First-principles data

- orthorhombic Cs2SbO6P (space group Cmcm): hybrid DFT (HSE06) theoretical bandgap 4.39 eV
- tetragonal CoI2 (space group I-4): r2SCAN+U largest atomic magnetic moment 2.59 μB, magnetization 0.00 T, min(E_non-FM) − EFM -22.4 meV per magnetic atom
- beta-Sn, (001) in-plane biaxial strain of +2.4%: GFN1-xTB (tight binding) frequency of the lowest Γ-point optical mode (negative values denote imaginary frequencies) -53.69 cm^-1
- cubic PdMo3 (space group Pm-3m), with the lattice vectors of Mo3Ni: EAM (force field) (remark: without LO-TO splitting) maximum zone-center phonon frequency (no LO-TO splitting) 216 cm^-1
- hexagonal AlInO3 (space group P63/mmc), (10-10) in-plane biaxial strain of +2%, no out-of-plane cell relaxation: DFT (PBE) (remark: doubtful) orientationally averaged effective hole mass (harmonic average) 1.528 m0
- rhombohedral LuRbTe2 (space group R-3m): DFT (PBE) density 5.81 g/cm3, signed distance to the hull of all other phases (positive above) -93 meV/atom, E_coh 3.77 eV/atom
- orthorhombic CuLiS4 (space group Pna21): hybrid DFT (HSE06) HSE06 band gap 0.00 eV
- rock-salt AgCl, at a pressure of 2 GPa: DFT (PBEsol) bulk modulus B 67 GPa [experiment: AgCl (Fm-3m) at ambient pressure: bulk modulus = 44.1 GPa (298 K, adiabatic)]
- hexagonal AlIrTi (space group P63/mmc): DFT (PBE) mean atomic volume 15.0 Å³/atom
- Ba2SrTeO6 (space group R-3): hybrid DFT (HSE06) theoretical bandgap 5.28 eV
- InTi2C MAX phase, (0001) in-plane biaxial strain of -1%: DFT (PBEsol) cell length a 3.077 Å, lattice parameter c 14.10 Å, density 6.397 g/cm3, average nearest-neighbor distance 2.320 Å, shortest Ti–X distance (X in the first shell) 2.095 Å, maximum distance from Ti to its first-shell neighbors 2.095 Å [experiment: unstrained InTi2C (211 MAX phase, hexagonal, P63/mmc): a = 3.133, c = 14.1 Å (powder, 300 K, synchrotron XRD); unstrained InTi2C (P63/mmc): density = 6.2 g/cm³ (theoretical density from lattice parameters)]
- tetragonal RuCoP (space group P4/nmm): r2SCAN+rVV10 formation enthalpy -0.35 eV/atom
- TiAl3-type Ga3Ta: DFT (PBE) frequency of the lowest Γ-point optical mode (negative values denote imaginary frequencies) 81.09 cm^-1
- tetragonal Bi4Y3O8Cl5 (space group P4mm): DFT (r2SCAN) density 6.59 g/cm3, signed distance to the hull of all other phases (positive above) 51 meV/atom, E_coh 4.84 eV/atom
- CaGeN2 (space group I-42d): DFT (r2SCAN) formation enthalpy -0.80 eV/atom
- AlAsO4 (space group I41md): r2SCAN+rVV10 formation enthalpy -2.23 eV/atom [experiment: AlAsO4 (P3121): formation enthalpy = -1431.1 kJ/mol (298.15 K)]
- orthorhombic Li2GeO3 (space group Cmc21): PBE0 theoretical bandgap 6.45 eV [experiment: optical gap = 6.0 eV]
- rhombohedral Au3LaO3 (space group R-3c): hybrid DFT (HSE06) theoretical minimum direct band gap 2.81 eV
- NiAl (space group R-3m): DFT (r2SCAN) mean atomic volume 12.2 Å³/atom [experiment: NiAl (Pm-3m): volume = 11.96 Å³/atom (diffraction)]
- cubic PtSr4Se3 (space group Pm-3m): DFT (r2SCAN) ε_inf 5.71
- orthorhombic CdCsSbTe2S (space group Cmc21): r2SCAN+rVV10 density 5.30 g/cm3, signed distance to the hull of all other phases (positive above) 14 meV/atom, E_coh 2.85 eV/atom
- monoclinic CrSi2 (space group C2/c): DFT (PBE) density 5.03 g/cm3, signed distance to the hull of all other phases (positive above) 11 meV/atom, E_coh 4.77 eV/atom, density of states at the Fermi energy 0.04 per eV per atom [experiment: CrSi2 (C40, P6222): density = 4910 kg/m³]
- monoclinic NiMnFe2B4 (space group Pm), (1+1) SL: SevenNet-0 (machine-learned potential) formation enthalpy -0.38 eV/atom
- Mn6CuBi6 (space group P-62m): DFT (r2SCAN) theoretical bandgap 0.00 eV